Calculated properties

* Ru2RhNi (P3m1, #156): r2SCAN DOS within ~0.2 eV of EF 1.121 states/eV per atom, Fermi-surface average of vF 3.579 10⁵ m/s, direction-averaged ωp 6.574 eV, intraband plasma frequency ωp (E ∥ ab) 6.801 eV, Drude plasma frequency for light polarized along c 6.095 eV, ⟨ρλ⟩ (orientational average) 5.634 10⁻¹⁶ Ω m²
* K3Mn2O8 (R-3m): r2SCAN crystallographic density Dx 2.95 g/cm^3, E_coh per atom 4.17 eV/atom
* rock-salt HfC: PBEsol room-temperature resistivity 13 μΩ-cm [measured: resistivity 45 μΩ cm (rock salt)]
* CaIrAs (Pmc21, #26): r2SCAN crystallographic density Dx 8.15 g/cm^3, ΔE vs. competing phases 29 meV atom⁻¹, E_coh per atom 4.88 eV/atom, density of states at the Fermi energy 0.57 per eV per atom
* Cd3ZnTe2Se2 (C2, #5): r2SCAN crystallographic density Dx 5.62 g/cm^3, ΔE vs. competing phases 25 meV atom⁻¹, E_coh per atom 2.45 eV/atom
* AcNiGaGe2 (I4mm, #107): r2SCAN crystallographic density Dx 8.45 g/cm^3, ΔE vs. competing phases 6 meV atom⁻¹, E_coh per atom 4.38 eV/atom, density of states at the Fermi energy 0.39 per eV per atom
* D022-TiGa3 (I4/mmm), +0.5% biaxial strain in the (001) plane: PBEsol ε⊥ (normal to the (001) plane) -0.254 %
* Ba3FeRuO7 (I4mm, #107), double counting: following, kelvin: 600: PBEsol+DMFT at 600 K, paramagnetic DMFT gap in the paramagnetic phase 0.0 eV, largest long-lived local moment of the paramagnet along a single axis from dynamical mean-field theory 4.4 Bohr magnetons, largest instantaneous local magnetic moment along one axis from DMFT 4.43 Bohr magnetons
* Heusler Rh2ZrSn(1 1 0) surface (Fm-3m, #225): r2SCAN surface energy σ 1.3 J/m2
* Pt3Pb4Bi (P63/mmc, #194): r2SCAN cell volume per atom 25 Å³ per atom
* Sc2GaN3 (Immm): PBEsol formation enthalpy -1.4 eV/atom
* WC-type ZrS (P-6m2): PBEsol crystallographic density Dx 5.917 g/cm^3, mean distance to the closest neighbouring atom 2.612 angstrom, lattice parameter a 3.414 angstrom, c 3.428 angstrom, average Zr-site bond length (6 nearest neighbors) 2.612 angstrom [measured: a = 3.446, c = 3.445 Å (powder)]
* Mo2CoNi (Pmmm, #47): SevenNet-0 (machine-learned potential) lowest zone-centre optic mode frequency (negative when imaginary) 44.75 cm^-1
* 2H-MoSSe (P63mc), +2% biaxial strain in the (0001) plane: HSE06@PBE computed band-gap energy 1.2 eV [measured: MoSSe (P3m1): band gap 1.96 eV (film, 1 layer, 13 K, scanning tunnelling spectroscopy)]
* AgPbBr3 (R-3): r2SCAN+rVV10 magnetic moment 0.0 μ_B/atom
* BiSb5Te9 (Cm, #8), 2D slab, 1 monolayer: PET-OMat-S+D3(BJ) (machine-learned potential) energy of cleavage 0.4 J/m2
* CaWMoO7 (P1, #1): r2SCAN ΔE vs. competing phases 39 meV atom⁻¹, E_coh per atom 6.10 eV/atom
* Rb2LiAlF6 (P-3m1): r2SCAN magnetic moment 0.0 μ_B/atom
* Mo3B (Cmcm, #63): PBEsol formation enthalpy -0.3 eV/atom
* Sc3Ru2Ag3 (P4/mmm, #123): r2SCAN cell volume per atom 17 Å³ per atom
* Na2PtO2 (Immm, #71): G0W0 with spin-orbit coupling computed band-gap energy 3.6 eV
* Cs2HgMnCl6 (Fm-3m): r2SCAN crystallographic density Dx 4.31 g/cm^3, ΔE vs. competing phases 13 meV atom⁻¹, E_coh per atom 2.97 eV/atom
* BiSb5Se9, sheet: HSE06 computed band-gap energy 1.0 eV
* ilmenite-type LiAsO3, (0001) biaxial strain, ε = +1.6%: PBEsol static εr 11